BaAuScTe3 in P21/m by DFT-HSE06 → calculated least direct gap 0.84 eV, calculated band gap with spin-orbit coupling 0.54 eV, calculated least direct gap with spin-orbit coupling 0.70 eV
ordered SnTe<sub>0.25</sub>S<sub>0.75</sub> in Pm by DFT-HSE06 → calculated least direct gap 1.12 eV, calculated band gap with spin-orbit coupling 0.70 eV, calculated least direct gap with spin-orbit coupling 1.05 eV
WIrGa in F-43m by DFT-HSE06 → calculated least direct gap 0.53 eV
HgIn<sub>2</sub>S<sub>4</sub> (mercury indium sulfide) in Fd-3m, r2SCAN-optimized structure by G₀W₀@r2SCAN → calculated least direct gap 1.74 eV; vs experimental value: smallest direct gap = 1.75 eV (optical reflection)